| Compound | Space group | Case | measured | Theory | Calculated bandgap energy [eV] |
|---|---|---|---|---|---|
| Cu2HgSnTeS3 | I-42m, tetragonal | disordered solid solution | - | HSE06 | 0.58 |
| C6H7N3O | C2/c | - | - | HSE06 | 3.63 |
| Ag3MgSr4 | Pmm2, orthorhombic | - | - | r²SCAN | 0.00 |
| In3Rh4Sc | Pmmm, orthorhombic | - | - | PBEsol | 0.00 |
| Mo2O5 | Cccm, orthorhombic | - | - | r2SCAN+U | 1.23 |
| ordered Ga0.25Al1.75O3 | R-3, rhombohedral | - | - | GW (G0W0@r2SCAN) | 8.84 |
| P2RhU | P4/nmm, tetragonal | - | - | rMS-RPBEl | 0.00 |
| PbSe2Ta | P-6m2, hexagonal | - | band gap 0 eV (a metal, no gap) | r²SCAN | 0.00 |
| lithiomarsturite (Ca2HLiMn2O15Si5) | - | - | - | HSE06 | 4.81 |
| Ca4LaSr | P4/mmm, tetragonal | - | - | r²SCAN | 0.00 |
| Br2IRb | R-3m, rhombohedral | lattice parameters set to CsIBr2 values | - | HSE06 | 2.96 |
| GaO | R-3m | - | - | rev-vdW-DF2 | 0.68 |
| Al3Br12La | P3_121, trigonal | - | - | DD-RSH-CAM with spin-orbit coupling | 6.73 |
| Ga2Te3 | P42/mnm | - | Ga2Te3 (defect zincblende, F-43m): band gap 1.35 eV | HSE06 | 0.73 |
| C3Li2Nb5 | R-3m, rhombohedral | - | - | r2SCAN+rVV10 | 0.00 |
| C5H6O7U | P2_1, monoclinic | - | - | HSE06 | 4.52 |